Simulation summary

Compound  Symmetry  Theory  Result  measured
PbTlH2Cl8  #2  r2SCAN+rVV10  nearest-neighbour bond length d(H–Cl) 1.36 Å; nearest-neighbour bond length d(Tl–Cl) 2.55 Å; nearest-neighbour bond length d(Pb–Cl) 2.64 Å  -
hafnium germanate  #88  MS2  bulk modulus B 245 GPa  bulk modulus 242 GPa (high-pressure angle-dispersive powder X-ray diffraction)
PbBi6Te10  R-3m  HSE06 hybrid DFT  calculated Eg 0.84 eV  -
Ru2Cr  #12  r2SCAN meta-GGA  max. atomic-sphere spin moment ms 2.42 μ_B  -